Calculations on an electron trapped by its own lattice distortion in AsSF (P21/m) with r2SCAN+rVV10 yield a trapping energy of 0.60 eV, a level below conduction band of 2.18 eV and a distortion energy of 1.58 eV. With r²SCAN, we obtain for Y2CoS (Cmcm) a mean Bader basin volume (Y) of 16.9 Å³, a mean Bader basin volume (Co) of 24.5 Å³ and a mean Bader basin volume (S) of 27.2 Å³. Calculations on Li4PbGeO6 (C2) with HSE06 yield a calculated band gap of 3.83 eV. With r²SCAN, we obtain for Nb3Ga2N (P4132) a field gradient Vzz (Nb) of 10.3 ×10²¹ V/m², a field gradient's asymmetry (Nb) of 0.63, a quadrupole coupling size (Nb) of 79.4 MHz, a highest NQR line (Nb) of 12.8 MHz, a field gradient Vzz (Ga) of -4.89 ×10²¹ V/m² and a field gradient's asymmetry (Ga) of 0.00. With HSE06+SOC, we obtain for conduction-band electrons in Ba5ZrN4F2 (Amm2) a highest power factor over relaxation time (300 K) of 3.2 ×10¹⁰ W/(m K² s), a highest power factor over relaxation time (600 K) of 8.7 ×10¹⁰ W/(m K² s) and a highest power factor over relaxation time (900 K) of 15 ×10¹⁰ W/(m K² s). Calculations on CaInAlGe2 (P3m1) with r2SCAN+SOC yield a density of states within about 0.2 eV of the Fermi level of 0.081 states/eV per atom. With r2SCAN+rVV10, we obtain for SrAl4Se7 (Pmn21) a mean electron effective mass of 0.50 electron masses. With r²SCAN, we obtain for the K 2p core level of K4OsO6 (R-3c) (reference: potassium, in space group 229) a binding energy from the valence band top of 291.33 eV, a binding energy shift of -3.27 eV, an initial state part of the shift of -4.55 eV and a screening part of the shift of 1.28 eV. Calculations on Y6GaTe3S2 (C2/m) with r2SCAN+rVV10 yield an interband ε2 (0.5 eV) of 17, an interband ε2 (0.75 eV) of 5.9, an interband ε2 (1 eV) of 5.8, an interband ε2 (1.25 eV) of 9.3, an interband ε2 (1.5 eV) of 13 and an interband ε2 (2 eV) of 8.0. Calculations on CsRb2NpBr6 (P21/c) with r2SCAN+U yield a formation energy of -2.01 eV per atom. Calculations on a vacant O site in Y3AlO6 (Cmc21) (site 8b at 0.16 0.02 0.27) with r2SCAN with HSE06 band edges yield a transition level above valence band (+2/+1) of 3.36 eV, a transition level below conduction band (+2/+1) of 2.71 eV, a transition level above valence band (+1/0) of 4.36 eV, a transition level below conduction band (+1/0) of 1.71 eV, a transition level above valence band (0/-1) of 5.53 eV and a transition level below conduction band (0/-1) of 0.55 eV. With r²SCAN, we obtain for PuGa6 (P4/nbm) a formation energy of -0.29 eV per atom. Experimentally, it has a formation enthalpy of -238.1 kJ/mol (solution calorimetry). Calculations on YAgSe2 (C2/m) (+3% biaxial strain in the (100) plane) with r²SCAN yield a lattice constant a of 15.46 Å, a lattice constant b of 4.315 Å, a lattice constant c of 7.432 Å, a density of 5.419 g/cm³, a mean distance to the nearest neighbour of 2.711 Å and a shortest distance from Ag to its first shell of neighbours of 2.629 Å. Measurements on unstrained YAgSe2 (orthorhombic, AgErSe2 type, P212121) find a density of 5.79 g/cm³ (X-ray density). Calculations on CaBi2 (Cmcm) with r2SCAN+rVV10 yield a shear modulus of 19.7 GPa, a Young's modulus of 51.3 GPa, a Poisson ratio of 0.30, a density of 8.30 g/cm³, a hydrostatic bulk modulus of 41.5 GPa and a universal anisotropy index of 0.69. Calculations on LaCeH2Cl4 (P-6m2) with r2SCAN+rVV10 yield an electrons per atom (filled shells, H 1s) of 1.1, a band centre from the valence band top (filled shells, H 1s) of -3.25 eV, an electrons per atom (filled shells, Cl 3p) of 5.3 and a band centre from the valence band top (filled shells, Cl 3p) of -4.24 eV. With MS-PBEl, we obtain for BaSrCuAg (F-43m) (on the lattice of BaSrPdAg) a density of states within about 0.2 eV of the Fermi level of 0.764 states/eV per atom and a mean Fermi velocity of 4.907 10⁵ m/s.